Calculated properties

We ran HSE06 on BaCu₂SnS₄ (P3₁21, #152) and found that its theoretical least direct gap is 1.61 eV. When it is measured, the band gap is 1.88 eV (UV-vis diffuse reflectance).
When Cu₂MnSiS₄ (I4̄2m, #121) is calculated with r2SCAN, the theoretical least direct gap is 1.71 eV.